DFT (PBEsol) gives strontium tin fluoride (SrSnF6) (R-3) an elastic tensor component C33 of 22.03 GPa, an elastic tensor component C44 of 13.23 GPa, a ν (Hill average) of -0.024, an isotropic aggregate VP of 2.354 km s⁻¹, a vt (polycrystal) of 1.684 km s⁻¹ and a θD^el of 198.7 K.

r2SCAN+D3 predicts that zinc-blende CuCl (F-43m) has an elastic tensor component C33 of 66.9 GPa, an elastic tensor component C44 of 12.0 GPa and an elastic tensor component C66 of 12.0 GPa. In experiments on it, the C44 is 15.35 GPa (sphalerite).

revTPSS predicts that rock-salt ZrC (Fm-3m) has an elastic tensor component C33 of 492 GPa, an elastic tensor component C44 of 153 GPa and an elastic tensor component C66 of 153 GPa. Experiment gives it a C44 of 159.3 GPa (single crystal, 298 K, carbon-deficient, ZrC0.89 to ZrC0.94).

vdW-DF predicts that ordered BaZnSi0.5Sn0.5 (P-6m2) has an elastic tensor component C33 of 55.13 GPa, an elastic tensor component C44 of 24.49 GPa, a ν (Hill average) of 0.212, an isotropic aggregate VP of 3.774 km s⁻¹, a vt (polycrystal) of 2.283 km s⁻¹ and a θD^el of 237.7 K.

GFN1-xTB (tight binding) predicts that zirconium tungsten molybdenum sulfide (ZrWMo2S8) (P-6m2) (remark: doubtful: it relaxed to a cell whose proportions differ from the given one's by over 8%) has an elastic tensor component C33 of 80.59 GPa, an elastic tensor component C44 of 7.37 GPa and a ν (Hill average) of 0.315.

r2SCAN+rVV10 gives α-Ti3AlC2 an elastic tensor component C33 of 324 GPa, an elastic tensor component C44 of 132 GPa and an elastic tensor component C66 of 152 GPa.

DFT (r2SCAN) gives zinc-blende BP an elastic tensor component C33 of 361 GPa, an elastic tensor component C44 of 197 GPa and an elastic tensor component C66 of 197 GPa. When it is measured, the C44 is 190 GPa (single crystal, picosecond interferometry at room temperature).

DFT (PBEsol) predicts that hafnium niobium gallium nitride (Hf3NbGa2N2) (P3m1) has an elastic tensor component C33 of 270.4 GPa, an elastic tensor component C44 of 125.6 GPa, a ν (Hill average) of 0.257, an isotropic aggregate VP of 5.273 km s⁻¹, a vt (polycrystal) of 3.017 km s⁻¹ and a θD^el of 406.4 K.

RPBE gives rock-salt RbI an elastic tensor component C33 of 15.1 GPa, an elastic tensor component C44 of 3.2 GPa and an elastic tensor component C66 of 3.2 GPa. Measurements on it find a C44 of 2.77 GPa (single crystal, 300 K).

r2SCANh predicts that monoclinic InNbO4 has an elastic tensor component C33 of 307 GPa, an elastic tensor component C44 of 72.7 GPa and an elastic tensor component C66 of 62.4 GPa.

DFT (PBEsol) predicts that cesium lead aluminum chloride (CsPbAlCl6) (P312) has an elastic tensor component C33 of 14.14 GPa, an elastic tensor component C44 of 5.92 GPa, a ν (Hill average) of 0.367, an isotropic aggregate VP of 2.561 km s⁻¹, a vt (polycrystal) of 1.172 km s⁻¹ and a θD^el of 121.6 K.

DFT (r2SCAN) gives V4PbC2As (P-6m2) (on the lattice of V4GaC2As) an elastic tensor component C33 of 403.5 GPa, an elastic tensor component C44 of 143.0 GPa, a ν (Hill average) of 0.296, an isotropic aggregate VP of 6.896 km s⁻¹, a vt (polycrystal) of 3.711 km s⁻¹ and a θD^el of 541.8 K.